Simulation summary

hybrid DFT (HSE06) run on α-RbN3 (space group I4/mcm) finished: calculated bandgap energy = 5.53 eV
DFT (r2SCAN) run on HfPd2Ag (space group P4/mmm, #123) finished: formation energy per atom = -0.57 eV atom⁻¹
DFT (r2SCAN) run on Sc2Pd2Si (space group C2/c, #15) finished: reflection dip wavelength λ_dip = 420 nm, reflectance at the dip minimum = 39 %
DFT (r2SCAN) run on Mg2PdPt3Si4 (space group P-4m2, #115) finished: formation energy per atom = -0.62 eV atom⁻¹
DFT (r2SCAN) run on Na4B2O5 (space group C2/c), at 300 K finished: frequency ω at which the normalized cumulative κ_L of 100 nm grains reaches 50% = 69 cm⁻¹, frequency ω at which the normalized cumulative κ_L of 100 nm grains reaches 90% = 207 cm⁻¹
DFT (r2SCAN) run on Nd2ONCl (space group P3m1, #156) finished: ab-plane effective electron mass = 0.40 m0, electron m* (∥ c) = 1.1 m0
DFT (r2SCAN) run on Y2ZnTiO6 (space group R3, #146) finished: root-mean-square displacement of yttrium along the c axis at 298 K = 0.080 Å, u_rms,⊥c(Y, 298 K) = 0.071 Å, root-mean-square displacement of zinc along the c axis at 298 K = 0.092 Å, u_rms,⊥c(Zn, 298 K) = 0.077 Å, root-mean-square displacement of titanium along the c axis at 298 K = 0.070 Å, u_rms,⊥c(Ti, 298 K) = 0.066 Å
r2SCAN+rVV10 run on YBi3 (space group Pmm2) finished: plasma frequency ω_p = 2.04 eV, RMS Fermi velocity = 8.16 ×10⁵ m/s, ρ·λ = 108 ×10⁻¹⁶ Ω m², minimum plasma frequency = 1.34 eV, ω_p,max = 2.83 eV, resistivity × MFP along the best axis = 70.8 ×10⁻¹⁶ Ω m²
PET-MAD-S 1.6 (machine-learned potential) run on hafnium germanate (HfGeO4) (space group I-4m2, #119) finished: elastic tensor component C44 = 29.16 GPa, ν_H = 0.384, isotropic aggregate V_P = 6.051 km s⁻¹, polycrystalline shear wave velocity = 2.627 km s⁻¹, Debye temperature from elastic constants = 383.2 K
SOGGA run on zinc-blende InAs (space group F-43m), B substituting for In, 1 in 16 (remark: doubtful: it includes the strain energy of another functional's geometry) finished: substitution energy E_sub = 1.49 eV
DFT (r2SCAN) run on Ca4LaIn5 (space group P4/mmm, #123) finished: La 5d PDOS per atom integrated over occupied states = 2.2, La 5d-band center vs. E_F (occupied states) = -1.76 eV, La 4f PDOS per atom integrated over occupied states = 0.1, La 4f-band center vs. E_F (occupied states) = -0.96 eV, In 5s PDOS per atom integrated over occupied states = 1.5, In 5s-band center vs. E_F (occupied states) = -5.31 eV
hybrid DFT (HSE06) run on KMo3Te3 (space group P6_3/m, #176) finished: calculated bandgap energy = 0.00 eV
DFT (r2SCAN) run on Nb2Ni3Ge (space group P6_3/mmc, #194) finished: μ_Nb = 0.56 μB, μ_Ni = 0.59 μB
hybrid DFT (HSE06) run on Al6GaP4As3 (space group R3m, #160) finished: calculated bandgap energy = 1.75 eV
DFT (r2SCAN) run on Hf2RhCu (space group P4/mmm, #123) finished: product of resistivity and electron mean free path along the least favourable axis = 11.7 ×10⁻¹⁶ Ω m²
DFT (r2SCAN) run on BaMg5As4 (space group P-3m1, #164) finished: formation energy per atom = -0.95 eV atom⁻¹
PBEsol+DMFT run on GdCoPb5 (space group P4/mmm), -1% biaxial strain in the (001) plane finished: largest long-lived d-shell local moment in the paramagnetic state = 0.413 μB, maximum instantaneous local moment of a d shell = 1.470 μB, m*/m_band = 1.376
DFT (r2SCAN) run on cementite-type nickel carbide finished: Ni 3d partial density of states at the Fermi level per eV per Ni atom = 0.61, C 2p partial density of states at the Fermi level per eV per C atom = 0.24
DFT (r2SCAN) run on Tb3CuGeSe7 (space group P6_3, #173) finished: bulk/shear modulus ratio = 2.09, compressional wave velocity = 3.69 km s⁻¹, shear sound velocity = 2.00 km s⁻¹, average speed of sound = 2.23 km s⁻¹, Debye temperature T_D = 232 K, amorphous limit of the lattice thermal conductivity = 0.52 W m-1 K-1
r2SCAN+rVV10 run on Rb2NbCl6 (space group Fm-3m, #225) (remark: elastically unstable) finished: mass density = 3.21 g/cm^3
DFT (r2SCAN) run on Y3ZnAl3Sn2 (space group P-62m) finished: real relative permittivity (n² − k²) at 633 nm = 5.3, imaginary part of the relative permittivity at 633 nm = 30
r2SCAN+rVV10 run on zinc azide (Zn(N3)2) (space group C2, #5) finished: modulus of rigidity = 8 GPa, Young's modulus (Y) = 21 GPa
DFT (r2SCAN) run on Cu2Cd0.75Co0.25SnS4 (space group I-42m, #121), random solid solution finished: ΔH_mix = 3.4 meV/atom, regular solution parameter Ω = 0.146 eV per shared site, mass density = 4.74 g/cm^3, (V − V_Vegard)/V_Vegard = 0.0 %
DFT-PBEsol run on In6BAs7 (space group R3m, #160) finished: formation energy per atom = -0.01 eV atom⁻¹
HISS+SOC run on TiPtAu(110) surface (space group I4mm, #107), 11.8 Å film finished: calculated bandgap energy = 0.00 eV
r2SCAN+rVV10 run on F-43m ZnS(100) on Fm-3m AgCl(100) finished: work of separation W_sep = 0.885 J/m2, shortest distance across the interface = 2.54 Å, interfacial dipole = 0.634 eV
DFT (r2SCAN) run on Si2N2O (space group Cmc21), B on Si's site next to B on Si's site finished: pairing energy (B_Si⁻¹ + B_Si⁰ → (B_Si-B_Si)⁻¹, positive if bound) = 0.48 eV, pairing energy (B_Si⁻¹ + B_Si⁻¹ → (B_Si-B_Si)⁻², positive if bound) = -0.86 eV
RPA@r2SCAN run on NbSn (space group R-3m) finished: formation energy per atom = 0.01 eV atom⁻¹
DFT (r2SCAN) run on Sc3TlB (space group Pm-3m, #221) finished: V/N = 20.4 Å³ per atom; vs measured: volume 18.47 Å³/atom (diffraction)
hybrid DFT (HSE06) run on gallium sesquisulfide (Ga2S3) (space group Imm2, #44), (100) facet, terminated by Ga2S3 over Ga2S3, from the bulk band edges finished: CBM depth below vacuum = 3.97 eV
hybrid DFT (HSE06) run on ordered Sc0.25Ga0.25Al0.5N (space group Cmc2_1, #36) finished: total magnetic moment per atom = 0.00 μB/atom
hybrid DFT (HSE06) run on MoSi2-type Au2Al, -0.5% biaxial strain in the (001) plane finished: lowest zone-center optical phonon frequency (negative if imaginary) = 86.81 cm⁻¹